Reported measurements

compound, source, conventional cell volume [Å³]
"Cs2SnBr6 (Fm-3m, 36 atoms per cell, powder, diffraction)", measured, 1249
"PrNi2 (Fd-3m, Z = 8, diffraction)", measured, 386.5